First-principles data

tetragonal La3Sn4Bi (I4/mcm, tetragonal) by optPBE-vdW => D(E) averaged from about 0.4 eV below to about 0.4 eV above E_F 0.601 states/eV per atom
In2S3 (Cc) by r2SCAN+rVV10 => energy above the convex hull 67 meV atom⁻¹, atomisation energy per atom 3.61 eV/atom, ρ 4.18 g cm⁻³ [measured: In2S3 (I41/amd): cohesive energy = 3.45 eV per atom (heats of formation); In2S3 (β, I41/amd): density = 4.61 g/cm³]
orthorhombic Bi2Se2S (Pnma, orthorhombic), fluorine substitutional on selenium, site 4c at 0.22 0.25 0.3, in the growth that favours it most by r2SCAN+rVV10 with HSE06 band edges => midgap formation energy 0.21 eV
orthorhombic Sc5Se4S (Immm, orthorhombic) by DFT-r2SCAN => interband part of Im ε(ω) at a photon energy of 3 eV 0.88, interband part of Im ε(ω) at a photon energy of 5 eV 7.6
Mn3Pd5 (Cmmm) by r2SCAN + SOC => magnetic anisotropy constant K 0.37 MJ/m³, magnetocrystalline anisotropy (MCA) 0.090 meV per magnetic atom, μ₀H_a 2.3 T, magnetic hardness parameter √(K/(μ₀M_s²)) 1.66, BH_max limit 33 kJ/m³, magnetic polarization J (spin only) 0.41 T
tetragonal V2RhPtH (P4/mmm, tetragonal) by DFT-r2SCAN => V 3d orbital occupancy per atom 3.9, occupied V 3d band centre relative to E_F -1.99 eV, Rh 4d orbital occupancy per atom 8.3, occupied Rh 4d band centre relative to E_F -3.29 eV, Pt 5d orbital occupancy per atom 8.8, occupied Pt 5d band centre relative to E_F -4.20 eV
cubic Sm3Sb5O12 (I-43m, cubic) by DFT-r2SCAN => longitudinal e_max 0.32 C m⁻², longitudinal piezoelectric d constant maximised over direction 3.9 pC/N, max. shear d coefficient 6.7 pC/N, absolute value of the hydrostatic piezoelectric charge coefficient 0.0 pC/N, highest longitudinal piezoelectric coefficient g 23.0 mV m/N, max. thickness-mode k² 0.5 %
orthorhombic KLiAg2Cl4 (I222, orthorhombic) by r2SCAN+rVV10 shifted to the HSE06 gap => index of refraction for a-polarized light (589 nm) 1.91, n_b(589 nm) 1.89, n_c(589 nm) 1.81
tetragonal Cd4SbAsI2 (I-4, tetragonal) by PET-MAD-S 1.6 (machine-learned potential) => arithmetic mean of the Voigt and Reuss shear moduli 8.20 GPa, Young's modulus (Voigt–Reuss–Hill average) 22.39 GPa, highest phonon frequency at q = 0 for the cell used in the calculation 233.3 1/cm, mixing energy relative to Cd2AsI and Cd2SbI in the I-42d structure 3.016 meV atom⁻¹, ν_H 0.364, longitudinal acoustic velocity (polycrystalline average) 2.724 km s⁻¹
trigonal CaHfO (P-3m1, trigonal) by DFT-r2SCAN => formation energy -2.1 eV/atom
NiO2, 2D sheet, two layers, parallel, O over a deeper O by PET-OMAD-S+D3(BJ) (machine-learned potential) => bilayer E_bind per unit area 0.413 J/m²
tetragonal Ti3Mo3C4N2 (P4mm, tetragonal) by DFT-PBEsol => average volume per atom 10 Å³ per atom
Hf3FeRu4 (P4/mmm) by DFT-r2SCAN => Fe-projected spin moment magnitude from a calculation with spin-orbit coupling 3.46 μ_B, spin contribution to the total magnetic moment with SOC 4.55 μB per formula unit
tetragonal La4Ge2Bi (I-42d, tetragonal) by DFT-r2SCAN (remark: metallic, and in good metals electrons carry most of the heat) => K/μ 1.85, v_l 3.48 km s⁻¹, transverse acoustic velocity 1.95 km s⁻¹, v_m 2.17 km s⁻¹, characteristic Debye temperature Θ 205 K, minimum lattice thermal conductivity κ_min 0.41 W/m·K
orthorhombic Ba2InGaO5 (Imma, orthorhombic), holes by r2SCAN + SOC => 600 K Seebeck coefficient when doped to 1e+18 carriers per cubic centimeter 594 μV/K, 600 K Seebeck coefficient when doped to 1e+19 carriers per cubic centimeter 396 μV/K, 600 K Seebeck coefficient when doped to 1e+20 carriers per cubic centimeter 198 μV/K, 600 K Seebeck coefficient when doped to 1e+21 carriers per cubic centimeter 40 μV/K
rhombohedral HgGa4P4Se (R3m, rhombohedral), selenium vacancy, in the growth that favours it most by r2SCAN with HSE06 band edges (remark: further charges may be stable) => formation energy at the VBM for charge state +2 0.46 eV, formation energy at the VBM for charge state +1 0.99 eV, formation energy at the VBM for charge state 0 0.55 eV, formation energy at the VBM for charge state -1 1.52 eV, formation energy at the VBM for charge state -2 2.30 eV
Cs2CeCl6 (P-3m1) by r2SCAN+rVV10 => pressure derivative of the band gap 11.6 meV/GPa, calculated dE_g/d ln V -0.21 eV, calculated direct-gap volume deformation potential a_V -0.22 eV, bulk modulus 17.8 GPa
CsPbBr3 (Cmcm) by DFT-PBEsol => low-frequency dielectric constant 16 [measured: CsPbBr3 (Pnma): static permittivity = 20.5 (MHz dielectric measurement)]
anti-CdI2-type Ti2O (P-3m1) by DFT (LDA) => wavenumber of the lowest-lying optical phonon at the Brillouin zone centre (negative if imaginary) 162.5 1/cm
tetragonal Hf2RuCu (P4/mmm, tetragonal) by PET-OMat-S (machine-learned potential) (remark: without LO-TO splitting) => maximum zone-center phonon frequency (no LO-TO splitting) 174 1/cm
orthorhombic Mo2Rh3Ir3 (Amm2, orthorhombic) by DFT-r2SCAN => mean atoms-in-molecules (AIM) charge on Mo 1.13 e, mean atoms-in-molecules (AIM) charge on Rh -0.26 e, mean atoms-in-molecules (AIM) charge on Ir -0.49 e
BaFeSn2F8 (P-1) by DFT-HSE06 => calculated band-gap energy 3.4 eV
tetragonal MgTaOs2 (P4/mmm, tetragonal) by PET-MAD-S 1.6 (machine-learned potential) => arithmetic mean of the Voigt and Reuss shear moduli 100.8 GPa, Young's modulus (Voigt–Reuss–Hill average) 252.8 GPa, single-crystal elastic constant C11 353.4 GPa, single-crystal elastic constant C12 124.4 GPa, single-crystal elastic constant C13 91.62 GPa, single-crystal elastic constant C33 251.0 GPa
monoclinic BaPd3Ga (Cm, monoclinic) by DFT-r2SCAN => plasma frequency 3.38 eV, rms Fermi velocity ⟨v_F²⟩^(1/2) 5.07 ×10⁵ m/s, ρ·λ 22.7 ×10⁻¹⁶ Ω m², lowest plasma frequency ω_p 3.05 eV, maximum plasma energy ħω_p 3.80 eV, ρ × λ (best axis) 18.1 ×10⁻¹⁶ Ω m²
cubic Th3As4 (I-43d, cubic), temperature: 600, bands: hse06, carriers: holes, doping: 19 by AMSET without the carriers' screening of phonons (r2SCAN's bands fitted to HSE06's, with spin-orbit coupling) => AMSET-calculated hole mobility μ_h at 600 K 43 cm2/V·s, hole mobility μ_h at 600 K along the second-highest-mobility axis (AMSET) 43 cm2/V·s, ratio of POP to total scattering rate for holes in the pristine crystal at T = 600 K 94 %, Fröhlich scattering rate for holes in the pristine material at 600 K 61.8 per ps, hole mobility at p = 10¹⁹ cm⁻³ and 600 K (AMSET) 40 cm2/V·s, p-type conductivity at p = 10¹⁹ cm⁻³ and 600 K (AMSET) 65 S/cm
Ta5NbMo6 (Immm) by DFT-r2SCAN => intensity reflection coefficient at 450 nm 50 %, intensity reflection coefficient at 550 nm 50 %, intensity reflection coefficient at 633 nm 54 %, intensity reflection coefficient at 650 nm 56 %
tetragonal CaYRhPd (P4mm, tetragonal) by DFT-r2SCAN => main component V_zz of the EFG tensor at Ca -0.79 ×10²¹ V/m², Ca quadrupolar asymmetry parameter η_Q 0.00, Ca quadrupolar coupling constant C_Q (absolute value) 0.783 MHz, highest Ca NQR frequency 0.168 MHz, main component V_zz of the EFG tensor at Y 1.19 ×10²¹ V/m², Y quadrupolar asymmetry parameter η_Q 0.00
Cmc21 WP2(010) on P6/mmm NbB2(10-11) by r2SCAN+rVV10 => work of separation (WoS) 1.52 J/m², shortest film–substrate distance 1.94 angstrom, work function of WP2 minus that of NbB2 0.63 eV
Li4MnTaO6 (C2) by r2SCAN + SOC => magnetic polarization J (spin only) 0.42 T
rhombohedral RbNdTe2 (R-3m, rhombohedral) by r2SCAN+rVV10 (remark: 4f levels left out) => pressure derivative of the band gap -79.8 meV/GPa, calculated dE_g/d ln V 2.39 eV, calculated direct-gap volume deformation potential a_V 2.23 eV, bulk modulus 29.9 GPa
SrAg2SnS4 (I222) by DFT-r2SCAN => highest lattice vibrational frequency 371 1/cm, highest zone-centre LO frequency 371 1/cm, ⟨ω_ph⟩ 157 1/cm, T_D derived from the average phonon frequency 301 K, largest frequency gap in the phonon band structure 54 1/cm, zero-point energy (ZPE) 29.2 meV atom⁻¹
monoclinic La3Pd2Ge4 (C2/m, monoclinic) by DFT-r2SCAN => elastic modulus c46 0.3 GPa